Task: estimate the r2SCAN+rVV10 result for F6 Rb1 Sb1 Tl2 [No. 1].
Answer: volume 19.5 Å³/atom

Task: estimate the DFT-PBE result for Fe1 Mn3 [No. 194] (ISPIN = 1).
Answer: volume 10.6 Å³/atom

Q: What does r2SCAN+rVV10 give for Be3 Ir1 Pt1 [No. 107]?
A: The volume is 10.4 Å³/atom.

Q: What does DFT (LDA) give for Ga2 S1 Se1 [No. 187]?
A: The volume is 21.9 Å³/atom.

Q: What does DFT (LDA) give for WC-type molybdenum phosphide?
A: The volume is 14.0 Å³/atom.
When MoP (P-6m2) is measured, the volume is 14.35 Å³/atom (diffraction).

Q: What does DFT-r2SCAN give for NiPt4InP [P4/mmm]?
A: The volume is 15.1 Å³/atom.

Task: estimate the r2SCAN+rVV10 result for Zr2InC MAX phase [P63/mmc].
Answer: volume 18.2 Å³/atom

Task: estimate the DFT-PBE result for O3-sodium titanium disulfide.
Answer: volume 18.4 Å³/atom
When it is measured, the volume is 17.87 Å³/atom (diffraction).